First-principles data

Formula, Space group, Case, Method, Remark, Result, expt.
tetragonal La₂NiIr₃Sb₄, P4̄m2, -, r²SCAN, -, interband part of Im ε(ω) at a photon energy of 0.5 eV 65; interband part of Im ε(ω) at a photon energy of 0.75 eV 32; interband part of Im ε(ω) at a photon energy of 1 eV 22; interband part of Im ε(ω) at a photon energy of 1.25 eV 20; interband part of Im ε(ω) at a photon energy of 1.5 eV 15; interband part of Im ε(ω) at a photon energy of 2 eV 12, -
rhombohedral K₃In₃OsO₈, R3̄m, -, r²SCAN, -, energy above hull (E_hull) 56 meV per atom; cohesive energy (E_coh) 4.36 eV per atom; ρ_calc 5.72 g/cm^3; ΔHf (incl. SOC) -1.651 eV per atom, -
rhombohedral Ta₂CoNi₃, R3̄m, -, SevenNet-l3i5 (machine-learned potential), -, min. optical phonon freq. at Γ (imag. as negative) 54.79 cm^-1, -
La2CoRuO8, P-1, -, r2SCAN+U, -, electric field gradient Vzz at La -13.5 ×10²¹ V/m²; (Vxx − Vyy)/Vzz at the La site 0.16; absolute value of eQV_zz/h at the lanthanum nucleus 67.4 MHz; highest-frequency La NQR line 14.4 MHz; electric field gradient Vzz at Co 7.68 ×10²¹ V/m²; (Vxx − Vyy)/Vzz at the Co site 0.87, -
orthorhombic NiTeO₄, Imma, -, r2SCAN+U, -, mean atomic volume 13.1 Å³/atom, -
orthorhombic Ga₅N₂P₃, Imm2, -, PBEsol, without LO-TO splitting, maximum zone-center phonon frequency (no LO-TO splitting) 567 cm^-1, -
triclinic Mo₃Rh₂Pt₂, P1̄, -, r²SCAN, -, electric field gradient Vzz at Rh 0.84 ×10²¹ V/m²; (Vxx − Vyy)/Vzz at the Rh site 0.85, -
Mn2HfTe4, C2/m, -, r2SCAN+rVV10, -, average vibrational frequency of the manganese atoms 129 cm^-1; average vibrational frequency of the hafnium atoms 97 cm^-1; average vibrational frequency of the tellurium atoms 105 cm^-1, -
cubic GaP (110)/tetragonal ZnSiAs₂ (110) interface, -, -, r2SCAN+rVV10 with HSE06 band edges, not checked against measurements, valence band offset Ev(GaP) − Ev(ZnSiAs₂) -0.39 eV; conduction band offset Ec(GaP) − Ec(ZnSiAs₂) 0.13 eV, -
amorphous SiO2, -, "Co on Si's site, mean over sites", HSE06, this method missed its lab check; a learned potential made the glass; HSE06 spreads holes too much in silica, ε_vert(-1→-2) − E_VBM 6.85 eV; E_CBM − ε_vert(-1→-2) 0.64 eV; ε_vert(-2→-1) − E_VBM 4.47 eV; E_CBM − ε_vert(-2→-1) 3.02 eV, -
trigonal LiPdGaF₆, P3̄1c, at 600 K, r²SCAN, -, cubic force at classical thermal amplitudes (% of harmonic) 29; 4ph percentage of the scattering rate of heat-carrying modes 12; Wigner coherence term as a percentage of total κL 20, -
orthorhombic LaV₂Cu₂, Pmmm, -, r²SCAN, -, magnetic moment 0.00 μB per atom, -
trigonal CsLuMo₂O₈, P3̄m1, -, r²SCAN, -, calculated Eg 4.48 eV, -
"amorphous tungsten-nickel-aluminum (52 at.% W, 37 at.% Ni and 11 at.% Al)", -, -, r²SCAN, a learned potential made the glass; some cells are partly ordered; this method failed its lab check, total thermal conductivity κ_tot at 600 K 10.4 W/mK, -
tetragonal TiNb₂Pb, P4₂/mmc, -, HISS, -, DOS within ~0.2 eV of EF 0.571 states/eV per atom; spin polarisation of the electronic states near the Fermi level -6.61 %; maximum atom-resolved spin moment 1.140 μ_B, -
orthorhombic Nb₂Ru₂In, Cmcm, -, r²SCAN, -, C44 76.9 GPa; C55 103 GPa; C66 112 GPa, -
Hf6IrSb2, P31m, "neutral Hf vacancy (14-fold site), 27-atom cell, from the pure elements", r2SCAN+D3(BJ), -, E_f 2.96 eV, -
tetragonal ordered Mg₀.₂₅Cd₀.₅Zn₀.₂₅Se, I4̄, -, r2SCAN+rVV10 and r2SCAN, signs depend on the cell's orientation, piezoelectric strain constant d14 -7.9 pC/N; piezoelectric strain constant d15 0.6 pC/N; piezoelectric strain constant d31 0.3 pC/N; piezoelectric strain constant d36 -7.3 pC/N, -
Sr3Au4Al4, Immm, -, r²SCAN, -, interband part of Im ε(ω) at a photon energy of 0.5 eV 51; interband part of Im ε(ω) at a photon energy of 0.75 eV 49; interband part of Im ε(ω) at a photon energy of 1 eV 29; interband part of Im ε(ω) at a photon energy of 1.25 eV 22; interband part of Im ε(ω) at a photon energy of 1.5 eV 20; interband part of Im ε(ω) at a photon energy of 2 eV 12, -
hexagonal InAg, P6₃/mmc, -, optB88-vdW, -, E_f 0.02 eV per atom, -
amorphous SiO₂/largely crystalline HfO₂ with a mixed oxide layer of 75% Li and 25% Th, -, -, r2SCAN with HSE06's opening, a learned potential made the glass, calculated slab energy gap (Ec − Ev) 5.052 eV, -
rhombohedral Sn₂TeSe₂, R3̄m, -, HSE06, -, calculated Eg 0.00 eV, -
monoclinic Ga₂InB₂P₅, Cm, -, SOGGA11, -, E_f -0.17 eV per atom, -
V4CrCo, P4/mmm, -, r²SCAN, -, volume-specific absorption cross-section σ_abs/V of a small sphere in H₂O (400–700 nm) 9.1 μm²/μm³; volume-specific absorption cross-section σ_abs/V of a small sphere in H₂O (700–1350 nm) 3.8 μm²/μm³, -
Zr3AlN, Cmcm, "Al 2p core level, reference: aluminium, in space group 225", r²SCAN, -, Fermi-level-referenced binding energy (BE) 71.23 eV; core-electron binding energy shift (ΔCEBE) -1.47 eV; initial-state CLS -1.56 eV; core-hole screening contribution to the binding energy shift 0.09 eV, -
cubic LiMgRhH₆, P4̄3m, -, r²SCAN, -, E(VB) − E(VB−1) 0.00 eV, -
triclinic C₇H₅Br₂NO₂, P1̄, -3% uniaxial strain along [001], r2SCAN+D3(BJ), -, distance from bromine to the furthest atom in its first coordination sphere 1.897 Å, -
hexagonal RuBr₃, P6₃/mcm, -, r2SCAN+rVV10, -, elastic shear modulus 10.6 GPa; Young's modulus (Y) 27.2 GPa; Poisson's ratio 0.28; ρ_calc 5.43 g/cm^3; bulk modulus (K) 18.2 GPa; universal anisotropy 2.4, "density 5.3 g/cm³ (hexagonal); RuBr3 (alpha, rhombohedral honeycomb layered, R-3): bulk modulus 19.8 GPa (300 K, high-pressure synchrotron powder XRD)"
Rb2ZnCl2F2, I4/mmm, -, r²SCAN, -, electric field gradient Vzz at F 8.88 ×10²¹ V/m²; (Vxx − Vyy)/Vzz at the F site 0.20, -
TaNb2N3, P-3m1, "neutral N vacancy (site 1 of 4), 48-atom cell, from the pure elements", PBEsol, -, E_f 3.13 eV, -
BiHf3N2, P63/mmc, -, r²SCAN, -, magnetic moment 0.00 μB per atom, -
orthorhombic CsEr₂Ag₃Te₅, Cmcm, -, r2SCAN+rVV10, -, bulk modulus K 39 GPa, -